First-principles data

Compound	Space group	System	Theory	Remark	Result	measured
tetragonal Sc2Pt2Ni2ZnIn	No. 115	-	DFT-r2SCAN	-	density 10.35 g/cm³; mean distance to the nearest neighbour 2.702 Å; lattice constant a 4.466 Å; lattice constant c 6.254 Å; mean distance from Zn to its 12 nearest neighbours 2.834 Å; mean distance from In to its 12 nearest neighbours 2.896 Å	-
Sb2S2Se	Pnnm	-	mBEEF	-	calculated band gap 0.00 eV	Sb2S2Se (alloy, Pnma): band gap = 1.42 eV (film, optical transmission)
cubic Cs2NaLuI6	No. 225	-	r2SCAN+rVV10	-	energy above hull 11 meV/atom; cohesive energy 3.25 eV/atom; density 4.69 g/cm³; formation energy with spin-orbit coupling -1.634 eV/atom	-
triclinic CsPb2PdBr8	No. 2	-	r2SCAN+rVV10	-	sizes of spin moments (with spin-orbit coupling, Pd) 0.47 μB	-
monoclinic Cs11Tl6Cl29	No. 12	-	r2SCAN+rVV10 shifted to the HSE06 gap	-	refractive index at 589 nm (at 24° from c) 1.92; refractive index at 589 nm (along b) 1.92; refractive index at 589 nm (at 25° from a) 1.93	-
monoclinic Rb4AgAuBi2	No. 12	-	DFT-r2SCAN	-	r2SCAN gap without the coupling 1.28 eV	-
Na2LiScF6	P21/c	-	DFT-r2SCAN	-	mean Bader basin volume (Na) 8.1 Å³; mean Bader basin volume (Li) 3.0 Å³; mean Bader basin volume (Sc) 8.0 Å³; mean Bader basin volume (F) 14.9 Å³	-
monoclinic WTi3O8	No. 5	-	DFT-r2SCAN	-	lattice constant a 5.427 Å; lattice constant b 9.598 Å; lattice constant c 5.435 Å	-
trigonal MgBe2P2	No. 164	n-type carriers	HSE06+SOC	-	highest power factor over relaxation time (with a coefficient of at least 100 microvolt per K, 900 K) 25 ×10¹⁰ W/(m K² s)	-
orthorhombic Cs7Au5O2	No. 71	-	DFT-r2SCAN	-	electron mass (along b) 0.34 m_e; electron mass (along a) 0.45 m_e; electron mass (along c) 0.59 m_e	-
tetragonal Pd3Ag4Bi	No. 139	-	DFT-r2SCAN	-	states at the Fermi level 0.35 per eV per atom	-
monoclinic Ti2O2N	No. 15	-	DFT-r2SCAN	-	contrast of the reflectance between polarisations at 555 nm 17 points	-
FeCo4Ni4	I4/mmm	(001) surface, 5.2 Å film	HISS	doubtful: it includes the strain energy of another functional's geometry	surface energy 1.16 J/m²	-
tetragonal Ti2MoNi	No. 123	-	DFT-PBEsol	-	volume 14.2 Å³ per atom	-
monoclinic Sr2BiCuO6	No. 12	-	DFT-r2SCAN	-	quadrupole coupling size (Bi) 373 MHz; highest NQR line (Bi) 62.1 MHz; field gradient Vzz (Cu) -9.99 ×10²¹ V/m²; field gradient's asymmetry (Cu) 0.05; quadrupole coupling size (Cu) 53.2 MHz; highest NQR line (Cu) 26.6 MHz	-
AgGaP2S6	Pbca	-	r2SCAN+rVV10	-	energy above hull 0.0 meV/atom; cohesive energy 3.59 eV/atom; density 3.18 g/cm³	-
W7Mo	P-4m2	-	rev-vdW-DF2	-	density of states within about 0.4 eV of the Fermi level 0.468 states/eV per atom	-
orthorhombic tetraindium triselenide	No. 58	-	r2SCAN+D3	-	energy of formation -0.56 eV per atom	-
trigonal HfTi2C2N	No. 156	-	DFT-PBEsol	-	resistivity times mean free path, ρλ (in the basal plane) 11.70 10⁻¹⁶ Ω m²; resistivity times mean free path, ρλ (along c) 20.75 10⁻¹⁶ Ω m²; Poisson's ratio (Hill average) 0.197; longitudinal speed of sound in a polycrystal 8.049 km/s; transverse speed of sound in a polycrystal 4.943 km/s; elastic Debye temperature 741.9 K	-
monoclinic Cs3SrPu2O9	No. 8	-	r2SCAN+U	-	electrons per atom (filled shells, O 2p) 4.7; band centre from the valence band top (filled shells, O 2p) -2.33 eV	-
rhombohedral Ba2MgAg6Ga	No. 166	-	DFT-r2SCAN	-	unscreened plasma energy of free electrons 3.42 eV; least unscreened plasma energy over polarisations 2.78 eV; lowest plasmon 7.73 eV; plasmonic quality −ε1/ε2 at 633 nm 1.0; sunlight absorbed by an opaque piece 33 %; daylight through a 10 nm film 43 %	-
monoclinic Ta2Ga3Al	No. 12	-	DFT-r2SCAN	-	absorption of a small sphere in water (400 to 700 nm) 10 μm²/μm³; absorption of a small sphere in water (700 to 1350 nm) 4.2 μm²/μm³	-
VSbO5	C2/c	electrons	r2SCAN+SOC	-	highest power factor over relaxation time (300 K) 4.9 ×10¹⁰ W/(m K² s); highest power factor over relaxation time (600 K) 13 ×10¹⁰ W/(m K² s); highest power factor over relaxation time (900 K) 22 ×10¹⁰ W/(m K² s)	-
Y2MgCu3Ga4	P-4m2	-	DFT-r2SCAN	-	states at the Fermi level 0.45 per eV per atom	-
CaSnO3	Cmcm	-1% uniaxial strain along [100]	DFT-r2SCAN	-	volume 12.1 Å³ per atom	unstrained CaSnO3 (Pm-3m): volume = 10.97 Å³/atom (diffraction)
TiIr6Zn5	Cmmm	-	DFT-r2SCAN	-	mean Bader basin volume (Ti) 8.2 Å³; mean Bader basin volume (Ir) 18.0 Å³; mean Bader basin volume (Zn) 9.6 Å³	-
orthorhombic BaCuSi2	No. 59	-	DFT-r2SCAN	-	mean interband ε2 from 800 to 2500 nm 11	-
trigonal BaNiO2	No. 152	-	rigid-ion Morse (force field)	-	bulk modulus 74 GPa	-
rhombohedral Hg4Se3Te	No. 166	-	MS1	doubtful: it includes the strain energy of another functional's geometry	energy of formation -0.04 eV per atom	-
Sc4Ir3In	P4/mmm	-	DFT-r2SCAN	-	reflectance (450 nm) 34 %; reflectance (550 nm) 37 %; reflectance (633 nm) 51 %; reflectance (650 nm) 53 %	-
Na2ZnCl4	Pnma	at 300 K	DFT-r2SCAN	-	cubic forces at classical thermal displacements percent of harmonic 29; four phonon percent of heat carrying phonons scattering 16; tunnelling percent of conductivity 26	-
monoclinic Cs2Mo5O16	No. 15	-	r2SCAN shifted to the HSE06 gap	-	onset of direct absorption at 1 per μm 4.62 eV; calculated onset above band gap 0.24 eV; onset of direct absorption at 10 per μm 4.96 eV; direct absorption at 589 nm 0.00 per μm; efficiency of an ideal solar cell 0.5 μm thick by direct absorption 0.0 %	-